First-principles data

We ran DFT (r2SCAN) on Ag5 Ca1 P1 [P4/nmm] and found that its cell volume per atom is 18.7 Å3/atom.
When ordered Ge$_{0.25}$Si$_{0.75}$ [P3m1] (ε$_{biax}$ = -3% in the (0001) plane) is calculated with DFT (r2SCAN), the cell volume per atom is 19.6 Å3/atom.
We ran DFT-PBEsol on fcc silver and found that its cell volume per atom is 16.7 Å3/atom. Experimentally, it has a volume of 17.06 Å³/atom (diffraction).
When Al1 Li2 Mn1 N4 [Pc] is calculated with DFT (r2SCAN), the cell volume per atom is 10.8 Å3/atom.
We ran r2SCAN+rVV10 on Be1 Cl2 Nb4 Te2 [I4/mmm] and found that its cell volume per atom is 23.1 Å3/atom.
When alpha-GeTe [R3m] (at 6 GPa) is calculated with SevenNet-l3i5 (machine-learned potential) (remark: doubtful), the cell volume per atom is 24.5 Å3/atom. In the lab, GeTe (Fm-3m) at ambient pressure shows a volume of 26.81 Å³/atom (diffraction).
We ran DFT-PBEsol on ordered Cd$_{0.5}$Zn$_{0.5}$S$_{0.5}$Se$_{0.5}$ [P3m1] and found that its cell volume per atom is 23.5 Å3/atom.
We ran DFT (r2SCAN) on Ca1 Li1 Tl1 [P$\bar{6}$m2] and found that its cell volume per atom is 25.9 Å3/atom.
When C2 Ca1 Cd1 O6 [R$\bar{3}$] is calculated with DFT-PBEsol, the cell volume per atom is 11.8 Å3/atom.
We ran PET-MAD-S 1.6 (machine-learned potential) on ordered Ge$_{0.2}$Sn$_{0.8}$S$_{0.4}$Te$_{0.6}$ [I4mm] and found that its cell volume per atom is 28.9 Å3/atom.
We ran r2SCAN+rVV10 on Cl4 Li2 V1 [Imma] and found that its cell volume per atom is 19.5 Å3/atom.
We ran PET-OMAD-S (machine-learned potential) on delafossite AgInO2 [R-3m] (at 10 GPa) and found that its cell volume per atom is 13.6 Å3/atom. Experiment gives AgInO2 (R-3m) at ambient pressure a volume of 14.63 Å³/atom (diffraction).
We ran Stillinger-Weber (force field) on zinc-blende cadmium selenide (ε$_{biax}$ = +1.6% in the (001) plane) and found that its cell volume per atom is 28.2 Å3/atom. Experimentally, unstrained CdSe (P63mc) has a volume of 28.05 Å³/atom (diffraction).
We ran DFT-PBEsol on rock-salt hafnium nitride (pressurized to 20 GPa) and found that its cell volume per atom is 10.7 Å3/atom. Experiment gives HfN (Fm-3m) at ambient pressure a volume of 11.53 Å³/atom (diffraction).
When pyrochlore Hg$_2$Os$_2$O$_7$ is calculated with DFT (r2SCAN), the cell volume per atom is 12.4 Å3/atom.
When D022 niobium trialuminide (+2% uniaxial deformation along [110]) is calculated with DFT-PBEsol, the cell volume per atom is 15.9 Å3/atom.
When Sn2GeSeTe2 [P3m1] is calculated with PET-OMAD-S (machine-learned potential), the cell volume per atom is 27.8 Å3/atom.
When Na2 Rb1 S4 Sb1 [I$\bar{4}$2m] is calculated with r2SCAN+rVV10, the cell volume per atom is 27.8 Å3/atom.
We ran PET-MAD-S 1.6 (machine-learned potential) on Ca3NSb [Pm-3m] and found that its cell volume per atom is 22.7 Å3/atom. As measured, it has a volume of 22.87 Å³/atom (diffraction).
We ran DFT-PBEsol on Fe2InP [P21] and found that its cell volume per atom is 13.5 Å3/atom.
When B1 Cs1 O4 Ti1 [Imm2] is calculated with DFT (r2SCAN), the cell volume per atom is 15.2 Å3/atom.
We ran r2SCAN+rVV10 on Cs1 F2 Nb1 O2 [P31m] and found that its cell volume per atom is 17.7 Å3/atom.
We ran r2SCAN+rVV10 on H1 Ir1 O2 [Pnnm] and found that its cell volume per atom is 8.3 Å3/atom.
We ran r2SCAN+rVV10 on Li1 S1 Si7 [P$\bar{3}$m1] and found that its cell volume per atom is 19.4 Å3/atom.